Xe has no positive atomic electron affinity: its atomic anion is unbound.

What is the atomic electron affinity of Cs? It is 0.47 eV.